Simulation summary

| crystal | space group | system | theory | remark | result | experiment |
|---|---|---|---|---|---|---|
| La<sub>4</sub>SnPbO<sub>10</sub> | P2/m | uniaxially strained by +1.5% along [010] | B3LYP | - | calculated minimum vertical band gap 3.049 eV | - |
| Ba<sub>3</sub>P<sub>2</sub>O<sub>2</sub>Se<sub>6</sub> | P-3m1 | - | GW (G0W0@PBEsol) | - | calculated minimum vertical band gap 2.418 eV | - |
| ThNF | R-3m | +1.5% biaxial strain in the (0001) plane | hybrid DFT (HSE06) | - | calculated minimum vertical band gap 3.293 eV; E<sub>strain</sub> 5.912 meV per atom; average of the two in-plane principal stresses (tension taken as positive) 3.943 GPa | unstrained ThNF (R-3m): band gap = 3.0 eV (approximate experimental value) |
| ordered Cu<sub>2</sub>HfSe<sub>2.5</sub>S<sub>0.5</sub> | Pm | - | DFT (r2SCAN) | - | calculated minimum vertical band gap 0.706 eV | - |
| FrBe<sub>2</sub>BO<sub>3</sub>F<sub>2</sub> | R32 | biaxially strained by -1% in the (0001) plane | hybrid DFT (HSE06) | - | calculated minimum vertical band gap 7.261 eV | - |
| GeAsSe | Pnna | +2.25% uniaxial strain along [010] | rVV10 | - | calculated minimum vertical band gap 1.047 eV | - |
| Cd2BeS2Se | Imm2 | - | DFT (PBEsol) | - | calculated minimum vertical band gap 1.539 eV | - |
| Hf2S2TeSe | Pmc21 | - | r2SCAN+D3(BJ) | doubtful: the gap is so narrow that the bands may be crossed or inverted | calculated minimum vertical band gap 0.285 eV | - |
| LiMgBi | R-3m | - | AM05 | - | calculated minimum vertical band gap 0.725 eV | LiMgBi (antifluorite type, F-43m): band gap = 0.4 eV |
| alpha-Ga2O3 | R-3c | - | HISS | - | calculated minimum vertical band gap 6.056 eV | smallest direct gap = 5.3 eV (α (corundum)) |
| InGa<sub>5</sub>Te<sub>3</sub>Se<sub>3</sub> | Cm | +1% (001) biaxial strain, out-of-plane dimension fixed | HLE17 | - | calculated minimum vertical band gap 1.461 eV | - |
| ThZrTiO<sub>6</sub> | Cm | +1.6% strain along [100], no Poisson relaxation | DD-RSH-CAM+SOC | - | calculated minimum vertical band gap 6.466 eV | - |